Computed values

compound & space group & case & functional & result & measured \\
\hline
cubic K2Hg(CN)4 & Fd-3m & - & HSEsol & elastic constant C33 22.9 GPa; elastic constant C44 3.1 GPa; elastic constant C66 3.1 GPa & - \\
trigonal MgYAlPb2 & P3m1 & - & LDA & elastic constant C33 90.82 GPa; elastic constant C44 31.12 GPa; Poisson's ratio (Hill average) 0.289; longitudinal speed of sound in a polycrystal 3.641 km/s; transverse speed of sound in a polycrystal 1.982 km/s; elastic Debye temperature 221.9 K & - \\
rhombohedral ordered HfGa0.5Al1.5 & R-3m & - & PBEsol & elastic constant C33 251.5 GPa; elastic constant C44 97.77 GPa; Drude plasma energy (mean over directions) 2.352 eV; Drude plasma energy (in the basal plane) 2.275 eV; Drude plasma energy (along c) 2.500 eV; resistivity times mean free path, ρλ (mean over directions) 35.07 10⁻¹⁶ Ω m² & - \\
orthorhombic NaOsO3 & Pnma & - & SCAN & elastic constant C33 276 GPa; elastic constant C44 74.1 GPa; elastic constant C66 81.6 GPa & - \\
zincblende InP & F-43m & - & PBE+D3 & elastic constant C33 91.7 GPa; elastic constant C44 42.3 GPa; elastic constant C66 42.3 GPa & C44 45.6 GPa \\
rutile ZnF2 & P42/mnm & - & BLYP & elastic constant C33 175 GPa; elastic constant C44 30.5 GPa; elastic constant C66 68.7 GPa & C33 192.2 GPa, C44 39.5 GPa, C66 80.7 GPa \\
trigonal Zr2Ru & P-3m1 & - & PBEsol & elastic constant C33 196.0 GPa; elastic constant C44 54.03 GPa; Poisson's ratio (Hill average) 0.397; longitudinal speed of sound in a polycrystal 4.781 km/s; transverse speed of sound in a polycrystal 1.973 km/s; elastic Debye temperature 252.7 K & - \\
trigonal MoCo3Si5 & P3m1 & - & r²SCAN & elastic constant C33 341.2 GPa; elastic constant C44 92.44 GPa; Poisson's ratio (Hill average) 0.297; longitudinal speed of sound in a polycrystal 7.511 km/s; transverse speed of sound in a polycrystal 4.039 km/s; elastic Debye temperature 570.1 K & - \\
rocksalt LiBr & Fm-3m & - & HSE06+D3 & elastic constant C33 60.4 GPa; elastic constant C44 23.9 GPa; elastic constant C66 23.9 GPa & C44 19.3 GPa \\
hexagonal close-packed Tc & - & - & OFR2 & elastic constant C33 581 GPa; elastic constant C44 126 GPa; elastic constant C66 133 GPa & - \\
tetragonal Fe2As & P4/nmm & - & vdW-DF2 & elastic constant C33 137 GPa; elastic constant C44 14.2 GPa; elastic constant C66 21.0 GPa & - \\
zincblende GaAs & F-43m & - & r2SCANh & elastic constant C33 122 GPa; elastic constant C44 63.2 GPa; elastic constant C66 63.2 GPa & C44 59.4 GPa (zinc blende, 300 K) \\
tetragonal ScTaCo & P4/nbm & - & PBEsol & elastic constant C33 211.8 GPa; elastic constant C44 16.40 GPa; Poisson's ratio (Hill average) 0.416; longitudinal speed of sound in a polycrystal 4.262 km/s; transverse speed of sound in a polycrystal 1.616 km/s; elastic Debye temperature 215.6 K & - \\
alpha-BiB3O6 & C2 & - & r2SCAN+D4 & elastic constant C33 136 GPa; elastic constant C44 18.6 GPa; elastic constant C66 76.1 GPa & - \\
tetragonal Ag8Ge & I4/mmm & - & PBEsol & elastic constant C33 138.1 GPa; elastic constant C44 47.46 GPa; highest zone-centre vibration of the computed cell 153.6 cm⁻¹; Poisson's ratio (Hill average) 0.380; longitudinal speed of sound in a polycrystal 3.868 km/s; transverse speed of sound in a polycrystal 1.701 km/s & - \\
perovskite KMgF3 & Pm-3m & - & PBEsol & elastic constant C33 138 GPa; elastic constant C44 45.2 GPa; elastic constant C66 45.2 GPa & C44 49.83 GPa \\
trigonal Ca2Ni3CuSiGe & P3m1 & m/n superlattice, m = 1, n = 1 & PBEsol & elastic constant C33 110.7 GPa; elastic constant C44 22.00 GPa; highest zone-centre vibration of the computed cell 361.9 cm⁻¹; Poisson's ratio (Hill average) 0.271; longitudinal speed of sound in a polycrystal 5.220 km/s; transverse speed of sound in a polycrystal 2.926 km/s & - \\
alpha-SnSe & - & - & r2SCAN+D3 & elastic constant C33 30.5 GPa; elastic constant C44 34.7 GPa; elastic constant C66 18.6 GPa & - \\
MnP-type CrAs & - & - & vdW-DF3-opt2 & elastic constant C33 165 GPa; elastic constant C44 53.6 GPa; elastic constant C66 122 GPa & - \\